DFT results

Compound  Symmetry  Case  Theory  Remark  Result  experiment
YAuAgIn  -  (110) film, about 10 Å thick, with Cu for the outermost Ag  hybrid DFT (HSE06)  -  electronic DOS in a window of about ±0.2 eV centered on the Fermi energy 0.364 states/eV per atom  -
titanium silicocarbide MAX phase  -  -  PBEsol, at 300 K with vibrations, on the crystal relaxed again in that  -  cell volume per atom 11.9 A^3/atom  volume = 11.89 Å³/atom (diffraction)
Ba3Sr3AgZn2  P-62m  -  DFT (r2SCAN)  -  net magnetization 0.009 T; degree of spin polarisation at the Fermi energy 4 %  -
Zn2SnSe4  I-4, No. 82  Se vacancy (V_Se)  r2SCAN+rVV10 with HSE06 band edges  -  transition level ε(2+/+) measured from the VBM 0.16 eV; transition level ε(2+/+) measured down from the CBM 1.61 eV; transition level ε(+/0) measured from the VBM 0.35 eV; transition level ε(+/0) measured down from the CBM 1.42 eV  -
YWF6  Fm-3m, No. 225  -  PET-MAD-S 1.6 (machine-learned potential)  -  cell volume per atom 18.8 A^3/atom  -
delafossite cuprous ferrite  -  -  r2SCAN+U  -  principal EFG component V_zz at the Cu site -8.27 ×10²¹ V/m²; η of the EFG at Cu 0.01; Cu quadrupolar coupling constant C_Q (absolute value) 44.0 MHz; highest zero-field quadrupole resonance frequency of the Cu nuclei 22.0 MHz; principal EFG component V_zz at the Fe site 3.21 ×10²¹ V/m²; η of the EFG at Fe 0.01  -
Cr2Mn3Ga  P4/mmm, No. 123  -  DFT (r2SCAN)  -  number of electrons in occupied 3d states per Cr atom 5.1; barycentre of the filled part of the Cr 3d band referenced to the Fermi energy -2.70 eV; number of electrons in occupied 3d states per Mn atom 5.6; barycentre of the filled part of the Mn 3d band referenced to the Fermi energy -3.55 eV; number of electrons in occupied 4s states per Ga atom 1.3; barycentre of the filled part of the Ga 4s band referenced to the Fermi energy -7.32 eV  -
Ti4Au2Ga5  P2/m, No. 10  -  DFT (r2SCAN)  -  mean Ti Bader volume 11.5 Å3; mean Au Bader volume 21.0 Å3; mean Ga Bader volume 18.1 Å3  -
Li2CoF5  C2/c  -  r2SCAN+U  -  m_h* (∥ b) 11 m0; m*_h (∥ [101]) 42 m0  -
K3Na(SeO4)2  C2/c  -  DFT (r2SCAN)  -  electron density-of-states effective mass 0.58 m0; effective DOS N_c (T = 300 K) 1.1e+19 per cm³; energy offset of the second conduction band from the first 0.38 eV; effective mass of holes 14 m0; hole density-of-states effective mass 20 m0; hole effective density of states (Nv) at 300 K 2.3e+21 per cm³  -
Ag2HfS3  Cmce  -  DFT (r2SCAN)  -  highest phonon frequency ω_max 346 cm^-1; first moment of the normalized phonon density of states 161 cm^-1; Θ_D from the first moment of the phonon DOS 309 K; maximum phonon gap 26 cm^-1; zero-point vibrational energy 30.0 meV per atom; constant-volume specific heat capacity at 298 K 0.285 kJ/(kg K)  -
cubic HfW2(110)/tetragonal copper indium sulfide (110)  -  -  r2SCAN+rVV10  -  shortest distance across the interface 2.31 Å; interface dipole barrier -0.68 eV  -
Ca2Ni4SbAs3  P-4m2, No. 115  -  DFT (r2SCAN)  metallic, and in good metals electrons carry most of the heat  bulk-to-shear modulus ratio 3.01; longitudinal wave speed c_L 4.84 km s⁻¹; sound velocity v_T (shear mode) 2.32 km s⁻¹; Debye sound velocity v_D 2.61 km s⁻¹; Debye temperature 302 K; minimum lattice thermal conductivity κ_min 0.80 W/(m K)  -
Ba5(AsO4)3S  P21/m, No. 11  -  r2SCAN shifted to the HSE06 gap  -  calculated energy difference ΔE (absorption onset minus band gap) 0.25 eV; direct absorption edge (α = 10 μm⁻¹) 6.49 eV; direct contribution to the absorption coefficient at 589 nm 0.57 per μm; theoretical maximum power conversion efficiency of a 0.5 μm thick solar cell from direct absorption 14.7 %  -
AlBr2I  P-1, No. 2  -  PET-OMat-S+D3(BJ) (machine-learned potential)  -  lowest Γ-point phonon frequency excluding acoustic modes (imaginary reported as negative) 22.41 cm^-1  -
SrPd4CuSb2  R-3m  -  DFT (r2SCAN)  -  principal EFG component V_zz at the Sr site -0.74 ×10²¹ V/m²; η of the EFG at Sr 0.00; Sr quadrupolar coupling constant C_Q (absolute value) 5.49 MHz; highest zero-field quadrupole resonance frequency of the Sr nuclei 0.915 MHz; principal EFG component V_zz at the Cu site -1.44 ×10²¹ V/m²; η of the EFG at Cu 0.00  -
HfZrTi2P2  I4mm, No. 107  -  PET-OMat-S (machine-learned potential)  -  lowest Γ-point phonon frequency excluding acoustic modes (imaginary reported as negative) 121.9 cm^-1  -
YBiTe  P4/nmm, No. 129  pair: Bi Te  a learned potential, in random cells that it relaxed and DFT didn't  -  MLIP ordering energy (MLIP-relaxed cells, no DFT relaxation) 184 meV per atom  -
NdRu2P2(103) surface  I4/mmm, No. 139  Ru-terminated, with P beneath  DFT (r2SCAN)  -  isotropic part of the surface stress tensor (positive for tension) 1.6 N/m  -
Fe4O3F5  P-1, No. 2  -  r2SCAN+U  -  cell volume per atom 11.3 A^3/atom  -
BaTaNbF6  P312, No. 149  -  DFT (r2SCAN)  -  maximum zone-centre phonon frequency ω_max of the modelled cell 510.2 cm^-1; enthalpy of mixing ΔH_mix from the P-31m end members BaTa2F6 and BaNb2F6 -2.578 meV per atom  -
AgCuSe  Pnma  -  DFT (r2SCAN)  -  E_above_hull 27 meV per atom; cohesive energy per atom 3.22 eV/atom; crystallographic density D_x 7.22 g/cm^3  AgCuSe (eucairite, orthorhombic): density = 7.887 g/cm³ (298 K, X-ray density)
L21 Co2TiSn  -  -  DFT (r2SCAN)  -  number of electrons in occupied 5p states per Sn atom 3.3; barycentre of the filled part of the Sn 5p band referenced to the Fermi energy -4.08 eV  -
Cr2Cu3Ge  P63/mmc, No. 194  -  DFT (r2SCAN)  not the ground state  cell volume per atom 13.7 A^3/atom  -